Simulation summary

rhombohedral Ta5W2Re2Sn (#166) was studied in DFT-r2SCAN, where its net magnetization equals 0.0 Bohr magnetons per atom.

Within r²SCANh, tetragonal Li2BeCl4 (#111) is found to have a calculated band gap Eg of 7.3 eV.

Within DFT-HSE06, orthorhombic Ba2ZnI2Cl4 (#42) is found to have a calculated band gap Eg of 3.7 eV.

hexagonal nickel monoaluminide (#187) was studied in DFT-r2SCAN, where its average DOS within approximately ±0.2 eV of the Fermi level equals 0.355 states/eV per atom and its average vF equals 6.541 10⁵ m/s.

RbBiS2 (R-3m) was studied in revPBE, where its mh* (harmonic average over directions) equals 0.861 m_e.

Within DFT-r2SCAN, orthorhombic UFeB4 (#65) is found to have a volume of 10 Å3/atom.

(SCl2)(Br2) (Pmmn) was studied in DD-r²SCANH with spin-orbit coupling, where its calculated band gap Eg equals 2.1 eV.

Within DFT-r2SCAN, hexagonal Sc6NiTe2 (#189) (remark: the magnetic order is undecided) is found to have a largest local moment of 0.06 μ_B, a saturation magnetization of 0.04 T, a magnitude of the spin polarisation P at the Fermi energy of 19 % and an energy of the lowest non-ferromagnetic order relative to the ferromagnetic state of 1 meV per magnetic atom.

rhombohedral NaLiAl2O4 (#166) was studied in DFT-HSE06, where its calculated band gap Eg equals 7.4 eV.

tetragonal InBN2 (#115) (ε_biax = +0.5% in the (001) plane) was studied in GW (G₀W₀@PBEsol), where its calculated band gap Eg equals 1.6 eV.

Within HSE06@PBE, the (010) surface of TaNbO5 (P21/m) (9.6 Å film) is found to have a calculated band gap Eg of 4.1 eV.

Within r²SCAN+rVV10, trigonal LuAgTe2 (#156) is found to have a volume of 31 Å3/atom.

B2 ScCu was studied in DFT-PBEsol, where its volume equals 17 Å3/atom. Experiment gives it a volume of 17.26 Å³/atom (diffraction).

scheelite strontium tungstate was studied in DFT (LDA), where its volume equals 14 Å3/atom.

Within DFT-PBEsol, CdHgS2 (P-4m2) (remark: doubtful) is found to have a mean coefficient of linear thermal expansion at T = 300 K of 3.143 10⁻⁶/K.

Within DFT-PBE, wurtzite LiBr (P63mc) is found to have a D_calc of 2.81 g/cm^3, an energy relative to competing phases of -1070 meV per atom and a crystal binding energy relative to isolated atoms of 3.07 eV/atom. Measurements on LiBr (Fm-3m) find a density of 3.46 g/cm³ (theoretical density) and a cohesive energy of 614 kJ/mol (heats of formation).

Within DFT-PBEsol, antifluorite lithium telluride (#225) is found to have a G_Hill of 18.83 GPa, a Hill-averaged Young's modulus of 45.90 GPa, an elastic modulus C11 of 48.15 GPa, an elastic modulus C12 of 16.77 GPa and an elastic modulus C44 of 21.26 GPa.

A slab cut parallel to the (100) plane of YMnAl (around 10 Å in thickness, indices relative to the ordered structure's axes, outermost Al exchanged for Pb) was studied in DFT-r2SCAN, where its net magnetization equals 1.2 Bohr magnetons per atom.

Within DFT-r2SCAN, Cs2Pb2Si4O11 (Fmm2) is found to have a volume of 19 Å3/atom.

Within DFT-r2SCAN, β-Ge3N4 (P63/m) is found to have a D_calc of 5.27 g/cm^3, an energy relative to competing phases of -155 meV per atom and a crystal binding energy relative to isolated atoms of 4.56 eV/atom. Experimentally, Ge3N4 (hexagonal) has a density of 5.25 g/cm³ (powder, 298 K).

tetragonal VMoF6 (#123) was studied in r²SCAN+U+rVV10, where its net magnetization equals 0.0 Bohr magnetons per atom.

KNaSr3Sn2 (R3m) was studied in DFT-r2SCAN, where its D_calc equals 3.55 g/cm^3, its energy relative to competing phases equals 37 meV per atom and its crystal binding energy relative to isolated atoms equals 2.50 eV/atom.

rocksalt thorium mononitride was studied in DFT-r2SCAN, where its Drude plasma frequency calculated with r2SCAN equals 6.67 eV, its electrical resistivity of a square nanowire 8 nm wide at 300 K (r2SCAN) equals 30.6 uOhm cm, its phonon-limited resistivity at 77 K from the Ziman formula (r2SCAN) equals 2.64 uOhm cm, its r2SCAN phonon-limited TCR at 300 K equals 0.39 % per K, its electron momentum relaxation time at 300 K (Drude model) equals 5.2 fs and its resistivity ratio of the least conductive to the most conductive direction at the r2SCAN level equals 1.

tetragonal zinc diphosphide (#98) was studied in r²SCAN+rVV10, averaged at 300 K, where its avg. mh* equals 0.30 m_e. In the lab, ZnP2 (P21/c) shows a hole mass of 4.27 m_e (along a, exciton reflectivity and transmission spectra).